crystal  symmetry  case  functional  remark  result  experiment
C4CoEu2Yb  C2/m, no. 12  -  r²SCAN  -  Fermi-level density of states 0.58 per eV per atom  -
AsBa4BiO  I4mm, no. 107  at 300 K  r2SCAN+rVV10  -  frequency below which phonons contribute 50% of κ_L in 100 nm grains 44 cm⁻¹; frequency below which phonons contribute 90% of κ_L in 100 nm grains 275 cm⁻¹  -
orthorhombic barium indate  -  -  r2SCAN+U  -  theoretical band gap E_g 1.40 eV  optical gap = 2.94 eV (at an unstated temperature, by diffuse reflectance spectroscopy, on a polycrystal)
CrTaW  Imma, no. 74  -  PBEsol  -  formation energy from the elements -0.01 eV atom⁻¹  -
BeO  P63/m  at 600 K  r²SCAN  -  upper cut-off frequency enclosing 50% of the integrated spectral thermal conductivity κ(ω) 162 cm⁻¹; upper cut-off frequency enclosing 90% of the integrated spectral thermal conductivity κ(ω) 449 cm⁻¹  -
Ba2MnTe3  Pnma, no. 62  -  r2SCAN+rVV10  -  valence-band separation E_v1 − E_v2 within the VBM spin channel 0.00 eV  -
Au3Cu3InPd3Sn2  P-1, no. 2  -  PET-MAD-S 1.6 (machine-learned potential)  -  polycrystalline shear modulus in the Voigt-Reuss-Hill approximation 31.16 GPa; Young's modulus (Voigt–Reuss–Hill average) 86.06 GPa; highest zone-center phonon frequency of the computed cell 190.3 cm⁻¹; alloy formation enthalpy from the Pmmm parent compounds PdAuCuIn and PdAuCuSn 1.644 meV/atom; Poisson's ratio ν_H in the Hill approximation 0.381; longitudinal wave velocity of the polycrystalline aggregate 3.617 km s⁻¹  -
AlGa2In4P7  Imm2, no. 44  -  PET-OMat-S (machine-learned potential)  -  formation energy from the elements -0.33 eV atom⁻¹  -
Cl18Nb6SrTl2  R-3, no. 148  -  r²SCAN  -  E_above_hull 0.0 meV/atom; cohesive energy (E_coh) 4.18 eV atom⁻¹; density 4.21 g/cm3; SOC-corrected formation energy -1.653 eV atom⁻¹  -
Mo2O8Sn  P2/c, no. 13  -  HSE06  -  lattice thermal conductivity (LTC) along the highest-LTC direction, HSE06-BTE, 300 K 7.18 W/(m K)  -
N2STe2Y4  C2/m, no. 12  -  r²SCAN  -  per-axis rms displacement of Y atoms from equilibrium at 0 K 0.038 angstrom; per-axis rms displacement of N atoms from equilibrium at 0 K 0.056 angstrom; per-axis rms displacement of Te atoms from equilibrium at 0 K 0.039 angstrom; per-axis rms displacement of S atoms from equilibrium at 0 K 0.050 angstrom  -
Ba2SiS4 (barium thiosilicate)  Ama2, no. 40  on the lattice of Sr2SiS4  PET-OMAD-S (machine-learned potential)  -  lowest zone-center optical phonon frequency (negative if imaginary) 30.18 cm⁻¹  -
Rh3Si7Y  R-3c, no. 167  -  r²SCAN  metallic, and in good metals electrons carry most of the heat  B/G 1.51; compressional wave velocity 7.25 km s⁻¹; S-wave velocity V_S 4.30 km s⁻¹; average sound velocity 4.77 km s⁻¹; T_D 575 K; minimum phonon thermal conductivity 1.4 W/(m K)  -
Ge2PtY3  Pnma, no. 62  -  r²SCAN  -  E_above_hull 39 meV/atom; cohesive energy (E_coh) 5.39 eV atom⁻¹; density 7.16 g/cm3; SOC-corrected formation energy -1.087 eV atom⁻¹  -
Cu (111)/ZrO2 (101) (tetragonal zirconia type) interface  -  -  r2SCAN+rVV10  -  film–substrate separation 1.90 angstrom  -
AsMgPSn(010) slab  I2_12_12_1, no. 24  -  r2SCAN+rVV10  -  surface formation energy 0.91 J/m^2  -
GeNi2Rh  Fmmm, no. 69  -  r²SCAN  -  elastic stiffness C11 290 GPa; elastic stiffness C12 199 GPa; elastic stiffness C13 162 GPa; elastic stiffness C22 294 GPa; elastic stiffness C23 157 GPa; elastic stiffness C33 312 GPa  -
α-rubidium azide  -  -  r²SCAN  -  linear pressure coefficient of E_g 66.8 meV/GPa; theoretical ∂E_g/∂(ln V) -1.40 eV; theoretical rate of change of the minimum vertical gap with the natural logarithm of volume -1.40 eV; bulk modulus B 21.0 GPa  bulk modulus = 18.4 GPa (295 K, in-situ high-pressure X-ray diffraction)
MgO7P2V  P2_1/c, no. 14  -  r2SCAN+U  -  abs(C_Q) for V 2.03 MHz; highest nuclear quadrupole resonance frequency of vanadium 0.398 MHz  -
Ag2AsNaS4  I-42m, no. 121  -  HSE06  -  theoretical band gap E_g 2.09 eV  -
BaO7Si2Zr  P2_1/c, no. 14  -  r²SCAN  -  zz component of the Ba electric-field-gradient tensor in its principal axis system 9.34 ×10²¹ V/m²; Ba-site field-gradient asymmetry parameter 0.88; abs(C_Q) for Ba 53.3 MHz; highest nuclear quadrupole resonance frequency of barium 29.9 MHz; zz component of the Zr electric-field-gradient tensor in its principal axis system -4.30 ×10²¹ V/m²; Zr-site field-gradient asymmetry parameter 0.22  -
LaCoNiSi2  I-4m2  -  r²SCAN  -  net spin moment 0.31 μB/atom  -
Co3Ga6Ni2Rh  I4/mmm, no. 139  -3% biaxial strain in the (110) plane  PBEsol+DMFT  -  theoretical band gap E_g 0.00 eV  -
Mg2Pd8Ta  C2/m, no. 12  -  r²SCAN  -  ω_p 3.13 eV; v_F,rms 3.37 ×10⁵ m/s; ρ_0 × λ 19.8 ×10⁻¹⁶ Ω m²; min. plasma freq. 2.55 eV; Drude plasma energy (maximum over directions) 3.57 eV; electrical resistivity times electron mean free path (ρ·λ) for transport along the best axis 16.1 ×10⁻¹⁶ Ω m²  -